Simulation summary

Q: What does HSE06 give for K2CaSnS4 (space group No. 10)?
A: The minimum optical phonon frequency ω_min at the Γ point (imaginary modes negative) is 66.61 cm-1.

Task: estimate the HSE06 result for ottemannite (ditin trisulfide) (space group No. 62).
Answer: minimum optical phonon frequency ω_min at the Γ point (imaginary modes negative) 22.71 cm-1

Q: What does r²SCAN give for MgZnPbSnS4 (space group No. 10) (+2.4% axial strain in the [010] direction)?
A: The minimum optical phonon frequency ω_min at the Γ point (imaginary modes negative) is -52.39 cm-1.

Q: What does MACE-MPA-0 (machine-learned potential) give for TaNb3As2P2 (space group No. 8) ((001) plane strained biaxially by -3.6%, remaining dimensions unchanged)?
A: The minimum optical phonon frequency ω_min at the Γ point (imaginary modes negative) is 121.8 cm-1.

Q: What does PBEsol give for Cd2Pb2P3Sb (space group No. 5)?
A: The minimum optical phonon frequency ω_min at the Γ point (imaginary modes negative) is 38.71 cm-1.

Q: What does r²SCAN give for CaPdAg4 (space group No. 216) ((111) plane strained biaxially by +1%, remaining dimensions unchanged)?
A: The minimum optical phonon frequency ω_min at the Γ point (imaginary modes negative) is 25.99 cm-1.

Q: What does PET-OMAD-S+D3(BJ) (machine-learned potential) give for CsKNa2Se2 (space group No. 99)?
A: The minimum optical phonon frequency ω_min at the Γ point (imaginary modes negative) is 64.90 cm-1, the isotropic average of the lattice thermal conductivity tensor at 300 K is 1.111 W/mK, the lattice thermal conductivity perpendicular to the c axis at 300 K is 1.321 W/mK, the κ_ph ∥ c at 300 K is 0.692 W/mK and the direction-averaged lattice contribution to the thermal conductivity at 300 K with every element isotopically pure is 1.114 W/mK.

Task: estimate the r²SCAN result for hcp Ir (space group P63/mmc).
Answer: minimum optical phonon frequency ω_min at the Γ point (imaginary modes negative) 124.5 cm-1

Q: What does HSE06 give for AlBiO3 (space group C2/m) (-1% biaxial strain in the (001) plane)?
A: The minimum optical phonon frequency ω_min at the Γ point (imaginary modes negative) is 74.00 cm-1.

Q: What does EAM (force field) give for TiPtCu2 (space group No. 63)?
A: The minimum optical phonon frequency ω_min at the Γ point (imaginary modes negative) is 55.75 cm-1.

Q: What does PET-OMat-S (machine-learned potential) give for orthorhombic palladium monosilicide (uniaxially strained by -3.6% along [001], zero transverse strain)?
A: The minimum optical phonon frequency ω_min at the Γ point (imaginary modes negative) is 86.98 cm-1.

When unstrained LaAlO3 (R-3c) is measured, the refractive index is 2 (at 1240 nm, spectroscopic ellipsometry). When unstrained LaAlO3 (perovskite, R-3c) is measured, the electronic permittivity is 4.51 (single crystal, FTIR reflectivity with factorized TO-LO fit).
Task: estimate the PBEsol result for rhombohedral lanthanum aluminium oxide (shear strain of +1.5% between the [1-100] and [11-20] directions).
Answer: minimum optical phonon frequency ω_min at the Γ point (imaginary modes negative) 45.37 cm-1, mean electronic dielectric constant ε_∞ 4.778 and orientationally averaged refractive index in the long-wavelength limit 2.186

Task: estimate the LDA result for hexagonal GeSb4Te7 (space group P-3m1) (+0.8% uniaxial strain along [1-100]).
Answer: minimum optical phonon frequency ω_min at the Γ point (imaginary modes negative) 20.85 cm-1

Task: estimate the r²SCAN result for GdCu2In (space group Fm-3m).
Answer: minimum optical phonon frequency ω_min at the Γ point (imaginary modes negative) 100.3 cm-1

Q: What does r²SCAN+D3(BJ) give for ZrSb2O6F2 (space group No. 164) (remark: doubtful)?
A: The minimum optical phonon frequency ω_min at the Γ point (imaginary modes negative) is 18.50 cm-1.

Task: estimate the SevenNet-l3i5 (machine-learned potential) result for Ti3Ge (space group No. 223).
Answer: minimum optical phonon frequency ω_min at the Γ point (imaginary modes negative) 140.6 cm-1

Task: estimate the PBEsol result for Sr2CuSi (space group No. 160).
Answer: minimum optical phonon frequency ω_min at the Γ point (imaginary modes negative) 78.28 cm-1, ρ_ab (phonon-limited, 300 K) 35.58 micro-ohm cm, e-ph resistivity at 300 K (I ∥ c) 726.7 micro-ohm cm, electron-phonon mass enhancement parameter λ 0.383 and conduction-electron mean free path at 300 K 4.932 nm

Q: What does GFN1-xTB (tight binding) give for 3R-niobium(IV) selenide (space group No. 160) (biaxially strained by -0.5% in the (0001) plane) (remark: doubtful: it relaxed to a cell whose proportions differ from the given one's by over 8%)?
A: The minimum optical phonon frequency ω_min at the Γ point (imaginary modes negative) is 95.78 cm-1.

Q: What does PBEsol give for Hf2Au3 (space group P4/nmm) (on the lattice of Ti2Au3)?
A: The minimum optical phonon frequency ω_min at the Γ point (imaginary modes negative) is 53.80 cm-1.

Task: estimate the PBEsol result for CsKNaAs (space group No. 164) (lattice parameters set to CsKNaP values) (remark: doubtful: it relaxed to a cell whose proportions differ from the given one's by over 8%).
Answer: minimum optical phonon frequency ω_min at the Γ point (imaginary modes negative) 41.11 cm-1

Q: What does PBEsol give for CoPtAl5 (space group No. 8)?
A: The minimum optical phonon frequency ω_min at the Γ point (imaginary modes negative) is 66.04 cm-1, the electron-phonon mass enhancement parameter λ is 0.316 and the conduction-electron mean free path at 300 K is 9.823 nm.

Q: What does HSE06 give for MgGa2TiO6 (space group R3) (on the lattice of MgAl2TiO6)?
A: The minimum optical phonon frequency ω_min at the Γ point (imaginary modes negative) is 185.0 cm-1.

Task: estimate the SevenNet-0 (machine-learned potential) result for VRh (space group No. 65) (biaxially strained by +3% in the (100) plane).
Answer: minimum optical phonon frequency ω_min at the Γ point (imaginary modes negative) 84.97 cm-1

Q: What does r²SCAN give for V2Ru3Zn (space group P4/mmm) (-1.6% uniaxial strain along [001])?
A: The minimum optical phonon frequency ω_min at the Γ point (imaginary modes negative) is 121.0 cm-1.

Task: estimate the HSE06+D3(BJ) result for TiNbSe4 (space group No. 10) (biaxially strained by +2% in the (001) plane).
Answer: minimum optical phonon frequency ω_min at the Γ point (imaginary modes negative) 114.7 cm-1

Q: What does r²SCAN give for SrRu2GeAs (space group No. 107) (biaxially strained by +3% in the (001) plane)?
A: The minimum optical phonon frequency ω_min at the Γ point (imaginary modes negative) is 107.7 cm-1.

Q: What does HSE06 give for BaAg2Sn2 (space group No. 139) (biaxially strained by +1.5% in the (100) plane)?
A: The minimum optical phonon frequency ω_min at the Γ point (imaginary modes negative) is 23.93 cm-1.

Q: What does r²SCAN give for In3GaO6 (space group R3)?
A: The minimum optical phonon frequency ω_min at the Γ point (imaginary modes negative) is 131.6 cm-1, the mean electronic dielectric constant ε_∞ is 4.399, the orientationally averaged refractive index in the long-wavelength limit is 2.097 and the refractive index difference n_e − n_o is -0.052.

Task: estimate the PBEsol result for PdSnIn2 (space group No. 65).
Answer: minimum optical phonon frequency ω_min at the Γ point (imaginary modes negative) -31.80 cm-1

Q: What does HSE06 give for L12 VPd3 (uniaxially strained by +2.25% along [111], zero transverse strain) (remark: not the ground state; doubtful)?
A: The minimum optical phonon frequency ω_min at the Γ point (imaginary modes negative) is 98.20 cm-1.

Task: estimate the r²SCAN+D3(BJ) result for Pt2Se3Te (space group No. 156).
Answer: minimum optical phonon frequency ω_min at the Γ point (imaginary modes negative) 34.19 cm-1

Task: estimate the LDA result for IBrCl2 (space group No. 2) (under 2 GPa pressure).
Answer: minimum optical phonon frequency ω_min at the Γ point (imaginary modes negative) 47.54 cm-1